| compound | space group | experiment | theory | bulk modulus [GPa] |
|---|---|---|---|---|
| Sc3Cu3Ge2Si | P-62m | - | r2SCAN | 117 |
| Si4C3NF | Pnma, orthorhombic | - | r2SCAN | 79 |
| MgGeO3 ilmenite | - | bulk modulus = 195 GPa (ilmenite) | r2SCAN | 191 |
| Be2Ta3 | P4/mbm, tetragonal | - | r2SCAN | 195 |
| C8H24F6N7NiP | P-1, triclinic | - | r2SCAN+rVV10 | 17 |
| SmKGeSe4 | P21, monoclinic | - | r2SCAN+rVV10 | 26 |
| BiAg4Sr2Sb3 | P-4m2, tetragonal | - | r2SCAN+rVV10 | 60 |
| orthorhombic FeYO3 | - | - | r2SCAN+U | 194 |
| Li2NaAs | R3m, rhombohedral | - | MACE-MPA-0 (machine-learned potential) | 26 |
| RbHg2 | Imma | - | r2SCAN | 14 |
| Cu2Co3Ho | P6/mmm, hexagonal | - | r2SCAN | 131 |
| filled skutterudite Os4LaAs12 | - | - | r2SCAN | 145 |
| C14 Laves phase Na2Cs | - | - | r2SCAN | 4 |
| tetragonal WSi2 | I4/mmm | bulk modulus = 222 GPa | OFR2 | 232 |
| BaSr5Bi4 | C2/m | - | r2SCAN+rVV10 | 27 |
| Ba2Ca2SbBiSe | I4mm, tetragonal | - | PET-MAD-S 1.6 (machine-learned potential) | 35 |
| YGaAlN3 | Cc | - | r2SCAN | 171 |
| Sn4PtPdSr2 | Amm2, orthorhombic | - | r2SCAN | 58 |
| C24H20N2O6 | P-1, triclinic | - | r2SCAN+rVV10 | 13 |
| Zr2La2O7 pyrochlore | - | bulk modulus = 171 GPa (pyrochlore, 298 K, value for fully dense material, ultrasonic pulse-echo) | r2SCAN+D4 | 171 |
| Zr2TiS3Cl3 | Pmmn | - | r2SCAN+rVV10 | 39 |
| TiAlFeO5 | Cmc21, orthorhombic | - | r2SCAN+U | 201 |
| Ni2Mn3TiP6O24 | P1, triclinic | - | r2SCAN+U | 142 |
| Cu2BiYO2Se2 | P4mm, tetragonal | - | r2SCAN | 88 |
| AlHf4N2 | Cmcm, orthorhombic | - | PBEsol | 185 |
| SnGa5Sr5 | P-6m2, hexagonal | - | r2SCAN | 40 |
| Ni2TiZrSi2 | P-4m2, tetragonal | - | N12 | 168 |
| WRb2O2F4 | P21/m, monoclinic | - | r2SCAN | 29 |
| CrPSe3S | C2/m, monoclinic | - | r2SCAN+rVV10 | 29 |
| PbCa3Se4 | Pmmm, orthorhombic | - | r2SCAN | 52 |
| Ga3AuAg4 | I4/mmm, tetragonal | - | r2SCAN | 94 |
| KMnBiCl6 | P312 | - | PET-OMat-S (machine-learned potential) | 14 |